formula	symmetry	case	theory	remark	result	experiment
FeCo2Ge4	C2/m	-	PBEsol+DMFT	-	electronic heat capacity coefficient γ 23.478 mJ/(mol K²)	-
Sr4Fe3RuO12	P4/mmm	-	r2SCAN+U	-	energy above hull 7 meV/atom; states at Fermi level 0.05 per eV per atom; unenhanced Sommerfeld coefficient 2.6 mJ/(mol K²); density 5.73 g/cm³	-
ordered Ti3Mo0.5W0.5Co2	I4/mmm	-	PBEsol+DMFT	-	electronic heat capacity coefficient γ 17.544 mJ/(mol K²)	-
La5CoGa2	Pbam	-	DFT (r2SCAN)	-	energy above hull 25 meV/atom; cohesive energy 4.13 eV/atom; states at Fermi level 0.81 per eV per atom; unenhanced Sommerfeld coefficient 15.20 mJ/(mol K²); density 6.40 g/cm³	-
tau-boride Hf3Ni20B6	-	-	DFT (r2SCAN)	-	vibrational entropy (50 K) 38 J/(mol K); vibrational entropy (100 K) 177 J/(mol K); vibrational entropy (200 K) 476 J/(mol K); vibrational entropy (298 K) 708 J/(mol K); vibrational entropy (600 K) 1172 J/(mol K); vibrational entropy (1000 K) 1531 J/(mol K)	-
MnFeSb	Pnma	-	DFT (r2SCAN)	-	energy above hull 119 meV/atom; cohesive energy 3.52 eV/atom; states at Fermi level 0.32 per eV per atom; unenhanced Sommerfeld coefficient 2.25 mJ/(mol K²); density 7.24 g/cm³; formation energy with spin-orbit coupling -0.035 eV/atom	-
Cu6Zn5In	Cmmm	-	DFT (r2SCAN)	-	energy above hull 32 meV/atom; cohesive energy 2.83 eV/atom; states at Fermi level 0.23 per eV per atom; unenhanced Sommerfeld coefficient 6.6 mJ/(mol K²); density 8.67 g/cm³	-
Fe2AlB2	Cmmm	+5.4% shear strain between [100] and [001]	PBEsol+DMFT	-	electronic heat capacity coefficient γ 24.970 mJ/(mol K²)	-
Sn3SeS2	C2/c	-	r2SCAN+rVV10	-	energy above hull 80 meV/atom; cohesive energy 3.64 eV/atom; states at Fermi level 0.002 per eV per atom; unenhanced Sommerfeld coefficient 0.030 mJ/(mol K²); density 5.53 g/cm³; formation energy with spin-orbit coupling -0.417 eV/atom	-
Zr3Mn2Au	P4/mmm	(110) surface, 4.5 Å film	PBEsol+DMFT	-	electronic heat capacity coefficient γ 16.266 mJ/(mol K²)	-
Y2Ni2O5	Pmc2_1	-	PET-OMat, harmonic, on a structure that the potential relaxed and DFT didn't	-	ratio of the lowest phonon gap's upper edge to its lower (1 if there is no gap) by a learned potential 1; zero-point energy by a learned potential 55.0 meV per atom; vibrational entropy at 298 K by a learned potential 194.4 J/(mol K)	-
Ba8Mg2In	Immm	-	DFT (r2SCAN)	-	energy above hull 79 meV/atom; cohesive energy 2.09 eV/atom; states at Fermi level 0.70 per eV per atom; unenhanced Sommerfeld coefficient 18.3 mJ/(mol K²); density 3.95 g/cm³	-
BiFe2ScO6	R3	-	r2SCAN+U	-	vibrational entropy (50 K) 14 J/(mol K); vibrational entropy (100 K) 49 J/(mol K); vibrational entropy (200 K) 132 J/(mol K); vibrational entropy (298 K) 204 J/(mol K); vibrational entropy (600 K) 359 J/(mol K); vibrational entropy (1000 K) 481 J/(mol K)	-
V7W6	R-3m	-	DFT (r2SCAN)	-	energy above hull 98 meV/atom; cohesive energy 6.17 eV/atom; states at Fermi level 0.68 per eV per atom; unenhanced Sommerfeld coefficient 20.9 mJ/(mol K²); density 12.86 g/cm³; formation energy with spin-orbit coupling 0.029 eV/atom	-
Sr2Gd2O5	Pbam	-	PET-OMat, harmonic, at constant volume, on a structure that the potential relaxed and DFT didn't	-	harmonic heat capacity at 298 K by a learned potential 196.2 J/(mol K)	-
orthorhombic ZnTa2O6	-	-	DFT (r2SCAN)	-	volume at 300 K 11.42 Å³/atom; density at 300 K 8.45 g/cm³; static bulk modulus 181 GPa; bulk modulus at 0 K 177 GPa; bulk modulus at 300 K 174 GPa; heat capacity at constant pressure at 300 K 171.9 J/(mol K)	volume = 11.32 Å³/atom (diffraction)
ZrTaNbMoS8	Pmm2	-	PBEsol+DMFT	-	electronic heat capacity coefficient γ 24.44 mJ/(mol K²)	-
ordered MnAs0.5P0.5	Pmmn	-	DFT (r2SCAN)	-	energy above hull 11 meV/atom; cohesive energy 3.67 eV/atom; states at Fermi level 0.45 per eV per atom; unenhanced Sommerfeld coefficient 2.12 mJ/(mol K²); density 5.65 g/cm³	-
BaPd2H4	I4_1/a	-	DFT (r2SCAN)	-	energy above hull 38 meV/atom; cohesive energy 3.19 eV/atom; states at Fermi level 0.21 per eV per atom; unenhanced Sommerfeld coefficient 3.43 mJ/(mol K²); density 6.69 g/cm³	-
K2TiF5	Pnma	-	r2SCAN+U	-	vibrational entropy (50 K) 22.4 J/(mol K); vibrational entropy (100 K) 75.2 J/(mol K); vibrational entropy (200 K) 166.4 J/(mol K); vibrational entropy (298 K) 232.8 J/(mol K); vibrational entropy (600 K) 362.4 J/(mol K); vibrational entropy (1000 K) 462.4 J/(mol K)	-
D03 FeCo3	-	-	DFT (r2SCAN)	-	energy above hull 29 meV/atom; cohesive energy 4.79 eV/atom; states at Fermi level 0.89 per eV per atom; unenhanced Sommerfeld coefficient 8.40 mJ/(mol K²); density 8.64 g/cm³	-
HfTa3C2	P-3m1	-	DFT (r2SCAN)	-	energy above hull 35 meV/atom; cohesive energy 8.27 eV/atom; states at Fermi level 0.38 per eV per atom; unenhanced Sommerfeld coefficient 5.34 mJ/(mol K²); density 14.36 g/cm³; formation energy with spin-orbit coupling -0.701 eV/atom	-
B19 TiAu(100) surface	-	9.2 Å thick film	PBEsol+DMFT	-	electronic heat capacity coefficient γ 15.958 mJ/(mol K²)	-
Mg15Fe	P-6m2	-	DFT (r2SCAN)	-	energy above hull 75 meV/atom; cohesive energy 1.82 eV/atom; states at Fermi level 0.47 per eV per atom; unenhanced Sommerfeld coefficient 17.9 mJ/(mol K²); density 2.02 g/cm³	-
Pd5Cu	Cmmm	-	DFT (r2SCAN)	-	energy above hull 0.0 meV/atom; cohesive energy 4.11 eV/atom; states at Fermi level 1.26 per eV per atom; unenhanced Sommerfeld coefficient 17.88 mJ/(mol K²); density 11.44 g/cm³	-
MgRh2TiO6	R3	-	r2SCAN+U, quasi-harmonic to first order, at constant pressure, with the electrons' part, if any	-	heat capacity at constant pressure at 300 K by r2SCAN+U 186 J/(mol K)	-
K2Cu3InF12	C2/m	-	DFT (r2SCAN)	-	energy above hull 35 meV/atom; cohesive energy 3.78 eV/atom; states at Fermi level 0.06 per eV per atom; unenhanced Sommerfeld coefficient 2.3 mJ/(mol K²); density 3.79 g/cm³	-
glassy Fe-B-Ga (21 at.% B and 17 at.% Ga, balance Fe)	-	-	DFT (r2SCAN)	a learned potential made the glass	vibrational entropy at 300 K 3.07 k_B per atom; zero-point energy 48.7 meV/atom	-
NiIn6	P4/mmm	-	DFT (r2SCAN)	-	cohesive energy 2.75 eV/atom; states at Fermi level 0.48 per eV per atom; unenhanced Sommerfeld coefficient 7.98 mJ/(mol K²); density 7.59 g/cm³	-
Ca2BiAlO6	P2_1/c	-	DFT (r2SCAN)	-	isochoric heat capacity (50 K) 22 J/(mol K); isochoric heat capacity (100 K) 75 J/(mol K); isochoric heat capacity (200 K) 155 J/(mol K); isochoric heat capacity (298 K) 195 J/(mol K); isochoric heat capacity (600 K) 233 J/(mol K); isochoric heat capacity (1000 K) 243 J/(mol K)	-
LaMgFeAl2	P4/mmm	-	DFT (r2SCAN)	-	energy above hull 150 meV/atom; cohesive energy 3.69 eV/atom; states at Fermi level 0.31 per eV per atom; unenhanced Sommerfeld coefficient 3.60 mJ/(mol K²); density 4.33 g/cm³	-
Te-Ge-Se glass (36 at.% Ge and 22 at.% Se, balance Te)	-	-	r2SCAN+rVV10	a learned potential made the glass	vibrational entropy at 300 K 5.33 k_B per atom; zero-point energy 23.1 meV/atom	-